Computed values

compound, space group, system, theory, cell volume per atom [Å³/atom], experiment
Ta₂P, P6̄2m, -, r²SCAN, 15.5, -
Co₄ZnGa₃, P4/mmm, -, r²SCAN, 11.5, -
ZrMo2O8, C2/c, -0.8% uniaxial strain along [010], r²SCAN, 13.0, unstrained ZrMo2O8 (C2/c): volume 13.00 Å³/atom (diffraction)
Tl₂HCl, P4/mmm, -, PBEsol, 27.2, -
SnRu₂Se₄, P2₁, -, r2SCAN+rVV10, 19.2, -
ScAgAu2Al2, P-3m1, -, r²SCAN, 17.4, -
La₅TlSeS₃, Cm, -, PBEsol, 26.8, -
Au₂Ag₂SnBi, Cmcm, -, PET-OMat-S (machine-learned potential), 21.9, -
GdScS₃, Pnma, -, LDA, 20.1, volume 21.24 Å³/atom (diffraction)
YRu₂AsP, Fmm2, -, PBEsol, 16.2, -
epsilon-tetramanganese nitride, -, at a pressure of 3 GPa, HSE06, 13.3, Mn4N (Pm-3m) at ambient pressure: volume 11.57 Å³/atom (diffraction)
TiTaHfRu₃, P3m1, -, PET-MAD-S 1.6 (machine-learned potential), 15.9, -